{"compound": "+0.45%-strained Si with [Ga] = 4 × 10¹⁴ cm⁻³", "method": "VASP (PBEsol)", "remark": "the next with an even envelope", "splitting to the next level [meV]": 30.3}
{"compound": "lithium borocarbide (LiBC)", "space_group": "P6_3/mmc", "method": "diffusion Monte Carlo on cohesion (with LDA's fixed nodes, against r2SCAN)", "correction by diffusion Monte Carlo to the cohesive energy [eV per atom]": -0.07}
{"compound": "RuIr", "space_group": "P-3m1", "method": "DFT (PBEsol)", "resistivity at 300 K [μΩ cm]": 8.1}
{"compound": "ordered ZnS0.5Se0.5", "space_group": "P-4m2", "method": "DFT (PBEsol)", "lattice constant a [Å]": 3.883, "lattice constant c [Å]": 5.489, "density [g/cm³]": 4.851, "mean distance to the nearest neighbour [Å]": 2.357, "shortest distance from Zn to its first shell of neighbours [Å]": 2.336, "longest distance from Zn to its first shell of neighbours [Å]": 2.421}
{"compound": "TmAu", "space_group": "Cmcm", "method": "DFT (PBE)", "density [g/cm³]": 13.15, "energy above competing phases [meV/atom]": -87, "states at Fermi level [per eV per atom]": 0.71}
{"compound": "beryllium hafnium oxide (BeHfO3)", "space_group": "R-3c", "method": "DFT (r2SCAN)", "volume [Å³/atom]": 10.4}
{"compound": "WTe2", "space_group": "P63/mmc", "method": "HSE06+D3", "electronic permittivity": 15.39, "lowest optical vibration at Γ [cm⁻¹]": 35, "highest vibration at Γ, with the longitudinal shift [cm⁻¹]": 264}
{"compound": "α-AgF2", "space_group": "Pbca", "method": "DFT (r2SCAN)", "density [g/cm³]": 5.79, "energy above competing phases [meV/atom]": -66, "cohesive energy [eV/atom]": 2.87, "experiment": "density = 5.942 g/cm³ (293 K)"}
{"compound": "sodium titanium oxide (Na2Ti5O11)", "space_group": "C2/m", "method": "DFT (PBEsol)", "density [g/cm³]": 3.59}
{"compound": "orthorhombic lithium magnesium nitride", "method": "hybrid DFT (HSE06)", "calculated least direct gap [eV]": 3.48, "experiment": "LiMgN (alloy, Fm-3m): band gap = 3.3 eV"}
{"compound": "CoScO3", "space_group": "Pnma", "method": "r2SCAN+U", "density [g/cm³]": 5.45, "energy above competing phases [meV/atom]": 46}
{"compound": "lanthanum platinum silicide (LaPtSi)", "space_group": "P6_3/mmc", "method": "DFT (PBE)", "volume [Å³/atom]": 22.5}